Simulation summary

Calculations on orthorhombic AlMo₃O₆ (Pna2₁, No. 33) with DFT (r2SCAN) yield a V/N of 11 Å3/atom.
With optPBE-vdW, we obtain for monoclinic Fe₃CoRh₄As₈ (Cm, No. 8) an average DOS within approximately ±0.4 eV of the Fermi level of 0.461 states/eV per atom.
Calculations on orthorhombic FeRh₅Al₆ (Immm, No. 71) with DFT (r2SCAN) (remark: metallic, and in good metals electrons carry most of the heat) yield a B/G ratio of 1.60, a longitudinal sound velocity vL of 6.87 km s⁻¹, a transverse sound velocity of 4.01 km s⁻¹, an average acoustic velocity of 4.45 km s⁻¹, a θD of 564 K and a κ_min of 1.5 W m⁻¹ K⁻¹.
Calculations on tetragonal TiTaAl₂ (P4/mmm, No. 123) with DFT (r2SCAN) yield an incompressibility of 145 GPa.
Calculations on CuAl2-type iron distannide(100) surface (terminated by Sn over Fe) with DFT (r2SCAN) yield a mean tensile surface stress (τ11 + τ22)/2 of 1.0 N/m.
Calculations on LiCm2IrO6 (P21/c) with DFT (r2SCAN) yield a Cm magnetic moment of 6.31 Bohr magnetons and a magnetic moment at the Ir site of -0.74 Bohr magnetons.
With BEEF-vdW, we obtain for tetragonal Ti₄AuGa₃ (P4/mmm, No. 123) an average DOS within approximately ±0.4 eV of the Fermi level of 0.811 states/eV per atom.
Calculations on rhombohedral TlOsO₃ (R3̄, No. 148) with r²SCAN+rVV10 yield a net magnetic moment per magnetic atom with unconstrained spin directions of 0.00 Bohr magnetons.
Calculations on Tl4PbSe3 (P4/ncc) with r²SCAN+rVV10 yield a CBM effective mass of 0.19 m0.
Calculations on tetragonal La₂NiPt₃As₄ (P4̄m2, No. 115) with DFT (r2SCAN) yield a V/N of 19 Å3/atom.
Calculations on tetragonal In₃Ga₂P₄As (I4̄m2, No. 119) (at 3 GPa) with DFT (r2SCAN) yield a V/N of 23 Å3/atom.
Calculations on monoclinic CaAgBiS₃ (P2₁/m, No. 11) with r²SCAN shifted to the HSE06 gap yield a RI (long-wavelength limit) of 2.85, a high-frequency dielectric constant of 8.10, a refractive index at a wavelength of 589 nm of 3.18, a long-wavelength refractive-index anisotropy of 0.109, a birefringence Δn at 589 nm of 0.177 and a photon energy at which the direct absorption coefficient reaches 1 μm⁻¹ of 2.53 eV.
Calculations on orthorhombic Sc₃CuN (Imma, No. 74) with DFT (r2SCAN) yield a minimum Sc–N interatomic distance of 2.21 Å and a minimum Sc–Cu interatomic distance of 2.58 Å.
With DFT (r2SCAN), we obtain for hexagonal CaYB₄ (P6/mmm, No. 191) (on the lattice of CaScB4) a ρ0 × λ (∥ c) of 109.0 10⁻¹⁶ Ω m².
With r²SCAN+rVV10, we obtain for rhombohedral Sb₄Te₃ (R3̄m, No. 166) a reflectivity (450 nm) of 76 %, a reflectivity (550 nm) of 72 %, a reflectivity (633 nm) of 71 % and a reflectivity (650 nm) of 70 %.
With DFT (r2SCAN), we obtain for tetragonal Ge₃Si (P4̄m2, No. 115) a crystallographic density Dx of 4.63 g/cm³, an energy above the convex hull of competing phases of 8 meV/atom and a cohesive energy per atom of 4.07 eV/atom.
Calculations on monoclinic CuFe₂(P₂O₇)₂ (P2₁/c, No. 14) with r²SCAN+U yield a V/N of 13 Å3/atom. When it is measured, the volume is 12.65 Å³/atom (298 K, diffraction).
Calculations on monoclinic Na₂PrHoS₄ (P2/m, No. 10) with DFT (r2SCAN) yield a minimum Ho–S interatomic distance of 2.75 Å, a minimum Pr–S interatomic distance of 2.85 Å and a minimum Na–S interatomic distance of 2.90 Å.
With DFT (r2SCAN), we obtain for monoclinic Na₂Cr₂SnSe₆ (C2/m, No. 12) an antiferromagnetic transition temperature of 51 K, a mean-field estimate of the ordering temperature of 130 K, a Weiss temperature θW of 74 K, a bandwidth of the spin-wave dispersion of 48 meV, a maximum magnon propagation speed of 6.2 km s⁻¹ and a magnon velocity (minimum) of 0.98 km s⁻¹.
Calculations on monoclinic RbLiPaTe₄ (P2₁/m, No. 11) with r²SCAN+rVV10 yield an avg. Bader charge (Rb) of 0.79 e, an avg. Bader charge (Li) of 0.86 e, an avg. Bader charge (Pa) of 1.87 e and an avg. Bader charge (Te) of -0.88 e.
Calculations on Sr3PuN4 (Fmm2) with hybrid DFT (HSE06) yield a theoretical Eg^dir of 1.48 eV.
With hybrid DFT (HSE06), we obtain for tetragonal ZrNbAl (I4/mmm, No. 139) a theoretical energy band gap of 0.0 eV.
With DFT (r2SCAN), we obtain for N on O's site next to Sb on Sn's site in rutile SnO2 (P42/mnm) (remark: N_O–Sb_Sn(+6) may not be converged; the host may rearrange around N_O–Sb_Sn(+6); N_O(+5) can rearrange into a lower defect; N_O(+5) may not be converged; the host may rearrange around N_O(+5)) a pairing energy for (N_O-Sb_Sn)•••••• formed from N_O••••• + Sb_Sn• (energy cost of separating the pair) of -0.69 eV.
With r²SCAN+rVV10, we obtain for orthorhombic TlAgPaTe₃ (Cmcm, No. 63) a largest spin magnetic moment in an atom-centered sphere of 1.08 Bohr magnetons.